Calculations on Cl_O-Oᵢ in α-aluminum(III) oxide with hybrid DFT (HSE06) (remark: Cl_O–O_i(+5) can rearrange into a lower defect; Cl_O–O_i(+5) has rearranged away from the named sites; Cl_O–O_i(+5) may not be converged) yield a spin magnetic moment in the +5 charge state of 0 μ_B.
With DFT (PBEsol), we obtain for the (103) intermetallic TiV₂ surface (I4/mmm, #139) an E_surf of 2.41 J m⁻².
Calculations on the nickel silicide Ni₂₅Si₉ (P3̄, #147) with DFT-LDA yield a bulk modulus B of 246 GPa.
In experiments on V2Te2O7F2 (P-1), the volume is 13.18 Å³/atom (293 K, diffraction). With r²SCAN+U+rVV10, we obtain for V2Te2O7F2 (P-1) an atomic volume of 12.7 Å3/atom.
With BLYP, we obtain for the point defect V_S⁰ (next to 3 Al and 1 Ga) in a sheet of gallium aluminum sulfide GaAlS₃ (supercell size: 20 atoms, reference: pure elements) (remark: doubtful: it includes the strain energy of another functional's geometry) an energy of formation of 2.10 eV.
With DFT (r2SCAN), we obtain for intermetallic Sc₂AgZn₆ (P6/mmm, #191) a small-sphere absorption in water over the 400–700 nm range of 16 μm²/μm³ and a small-sphere absorption in water over the 700–1350 nm range of 5.3 μm²/μm³.
Calculations on the (112̄0) NiAs-type niobium(II) sulfide surface (4.9 Å thick layer) with hybrid DFT (HSE06) (remark: doubtful: it includes the strain energy of another functional's geometry) yield an E_surf of 1.12 J m⁻².
Calculations on La2Ru2In3 (P-1) with DFT (r2SCAN) yield a modulus of rigidity of 34.3 GPa, an elastic modulus of 89.9 GPa, a Poisson ratio (ν) of 0.31, a density ρ of 8.34 g/cm³, a bulk modulus under hydrostatic loading of 75.1 GPa and a universal anisotropy factor AU of 1.3.